DFT results

C24H34O2S2 (space group P-1) was studied in HSE, where its theoretical energy band gap equals 3.8 eV.
Zn2Sn2SbAs3 (space group C2, monoclinic) was studied in HSE, where its theoretical energy band gap equals 0.5 eV.
Rb2Li2ThO4 (space group C2/m) was studied in HSE, where its theoretical energy band gap equals 5.1 eV.
Ti2NbRh2Al5 (space group P4/mbm, tetragonal) was studied in r²SCAN, where its theoretical energy band gap equals 0.0 eV.
BaCu16Hg7Ge8S32 (space group P-42m) was studied in r²SCANh, where its theoretical energy band gap equals 1.0 eV.
NaTlP2O7 (space group P-1, triclinic) was studied in HSE, where its theoretical energy band gap equals 3.5 eV.
Within r²SCAN, MnRh5 (space group Cmmm, orthorhombic) is found to have a theoretical energy band gap of 0.0 eV.
La(CN2)F (space group Cmcm) was studied in HSE, where its theoretical energy band gap equals 4.0 eV.
Within r²SCAN, Yb4Ni6Al23 (space group C2/m, monoclinic) is found to have a theoretical energy band gap of 0.0 eV.
Within QSGW, scheelite-type CaMoO4 (space group I41/a) (on the r2SCAN structure) is found to have a theoretical energy band gap of 6.8 eV. Experimentally, it has a band gap of 3.79 eV (tetragonal scheelite, powder, UV-vis diffuse reflectance).
Na2ZnB2O5 (space group C2/c, monoclinic) was studied in HSE, where its theoretical energy band gap equals 5.3 eV.
Pt5SSe8Te (space group P3m1, trigonal) ((0001) biaxial strain, ε = +2%) was studied in rev-vdW-DF2, where its theoretical energy band gap equals 0.0 eV.
Gd2O2Te (space group I4/mmm, tetragonal) was studied in HISS, where its theoretical energy band gap equals 2.0 eV.
Within r²SCAN, NbOsBe2 (space group Fm-3m, cubic) is found to have a theoretical energy band gap of 0.0 eV.
Within GGA-PBEsol, SiN2 (space group Pa-3, cubic) (under uniaxial strain of +1.5% in the [110] direction) is found to have a theoretical energy band gap of 4.9 eV.
Within HSE, Ba3GdRu2O9 (space group P63/mmc, hexagonal) is found to have a theoretical energy band gap of 1.4 eV.
Within HSE, FeSi-type RuSi (space group P213) (-1% biaxial strain in the (111) plane) is found to have a theoretical energy band gap of 0.6 eV. When unstrained RuSi (P213) is measured, the band gap is 0.31 eV (activated resistivity).
Within DFT-LDA, ScPt6Ag (space group P4/mmm, tetragonal) ((001) biaxial strain, ε = -0.8%) is found to have a theoretical energy band gap of 0.0 eV.
AuBe (space group P213) was studied in HSE12, where its theoretical energy band gap equals 0.0 eV. Experiment gives AuBe (P213) a band gap of 0 eV (a metal, no gap).
Within HSE, CsTe (space group P-62m, hexagonal) (at 0.5 GPa) is found to have a theoretical energy band gap of 1.4 eV.
RbYO2 (space group R-3m, rhombohedral) was studied in GGA-PBEsol, where its theoretical energy band gap equals 3.6 eV.
A (010)-oriented surface of SrMn2F6 (space group C2/m, monoclinic) (slab thickness = 4.1 Å) was studied in GGA-PBEsol (remark: not the ground state), where its theoretical energy band gap equals 2.0 eV.
Na2IrF6 (space group P42/mnm) was studied in HSE, where its theoretical energy band gap equals 2.1 eV.
rutile-type WO2 was studied in r²SCAN, where its theoretical energy band gap equals 0.0 eV.
Within r²SCAN, Sr2Zn4GaSn3 (space group P-4m2, tetragonal) is found to have a theoretical energy band gap of 0.0 eV.
KNaMoO2F4 (space group P4/nmm, tetragonal) was studied in HSE06 with spin-orbit coupling, where its theoretical energy band gap equals 3.3 eV.
ilmenite-type MgMnO3 was studied in HSE, where its theoretical energy band gap equals 4.2 eV.
A (010)-oriented surface of Au2AgIn2 (space group Pmmn, orthorhombic) (slab thickness = 9.3 Å) was studied in r²SCAN, where its theoretical energy band gap equals 0.0 eV.
Within HSE, CuFe2V3O12 (space group P-1) is found to have a theoretical energy band gap of 1.9 eV.
Ti2TaNbN4 (space group I4/mmm, tetragonal) was studied in HSE, where its theoretical energy band gap equals 0.0 eV.
Sn2Pb2S2TeSe (space group Pm) was studied in DFT-LDA, where its theoretical energy band gap equals 0.5 eV.
MgTaAu2 (space group I4/mmm, tetragonal) was studied in HISS, where its theoretical energy band gap equals 0.0 eV.